First-principles data

crystal & symmetry & experiment & functional & remark & bulk elastic modulus [GPa] \\
\hline
C$_5$H$_8$N$_2$O$_5$ & P$\bar{1}$ & - & r2SCAN+rVV10 & - & 23 \\
HfTa$_3$N$_6$ & P2$_1$/m & - & r2SCAN & - & 300 \\
VFe$_2$Si & F$\bar{4}$3m & - & SevenNet-0 (machine-learned potential) & - & 137 \\
Fe6CoPt2 & I4/mmm & - & r2SCAN & - & 194 \\
VCr$_8$ & I4/mmm & - & r2SCAN & - & 118 \\
BaVO$_3$ & P1 & - & r2SCAN+U & - & 121 \\
BaMgGe2 & Pnma & - & r2SCAN & - & 45 \\
C9H9NO2S & P-1 & - & r2SCAN+rVV10 & - & 14 \\
ScFe$_2$Ge$_2$ & I4/mmm & - & r2SCAN & - & 120 \\
TiNb$_5$C$_4$ & C2/m & - & r2SCAN & - & 235 \\
YLu$_3$Zr$_2$P$_6$ & Amm2 & - & PET-OMat-S (machine-learned potential) & - & 101 \\
Ba$_2$Ir$_3$ & Cmce & - & r2SCAN & - & 78 \\
V$_5$Mo$_3$ & Cmmm & - & r2SCAN & - & 222 \\
Ca$_2$YCu$_2$Al$_7$ & R$\bar{3}$m & - & r2SCAN & - & 78 \\
Rb2PdI6 & I4/m & - & PBEsol & doubtful: it relaxed to a cell whose proportions differ from the given one's by over 8% & 14 \\
Hf$_3$S$_5$Se & Cm & - & PET-MAD-S 1.6+D3(BJ) (machine-learned potential) & - & 34 \\
NaRhGa & P4/nmm & - & MACE-MPA-0 (machine-learned potential) & - & 36 \\
Ti$_2$WB$_6$ & P6/mmm & - & r2SCAN & - & 292 \\
MnW$_4$(NO)(N$_3$)$_{23}$ & P1 & - & r2SCAN+rVV10 & - & 15 \\
TiTaCo$_4$Ni$_2$ & Pmm2 & - & PBEsol & - & 234 \\
B6O & R-3m & bulk modulus = 230 GPa (polycrystal) & r2SCAN & - & 237 \\
Ni$_{17}$S$_{18}$ & R$\bar{3}$m & - & r2SCAN & - & 108 \\
C$_6$H$_7$NO$_3$ & P2$_1$/m & - & r2SCAN+rVV10 & - & 16 \\
RuCoGaGe & F$\bar{4}$3m & - & PBEsol & - & 212 \\